Computed values

Crystal; Symmetry; System; observed; Functional; Cell volume per atom [Å3/atom]
monoclinic LiMgIr2As; Cc, No. 9; -; -; r2SCAN meta-GGA; 17.5
tetragonal LaEuNi4P4; P4/mmm, No. 123; -; -; r2SCAN meta-GGA; 15.3
tetragonal HgZn2SeTe2; I-4m2, No. 119; -; -; Stillinger-Weber (force field); 28.0
tetragonal ZnV2TeO8; P-4, No. 81; -; -; r2SCAN meta-GGA; 16.8
Ta2WB6; P6/mmm; -; -; rev-vdW-DF2; 9.0
rhombohedral Mn2Mo3O8; R3m, No. 160; -; Mn2Mo3O8 (P63mc): volume = 11.48 Å³/atom (293 K, diffraction); r2SCAN+U; 11.9
trigonal MoAlN2; P3m1, No. 156; -; -; DFT (PBEsol); 11.0
rhombohedral KNO3; R3m, No. 160; pressure: 16 GPa; KNO3 (R3m) at ambient pressure: volume = 15.04 Å³/atom (123 K, diffraction); PET-MAD-S 1.6+D3(BJ) (machine-learned potential); 10.5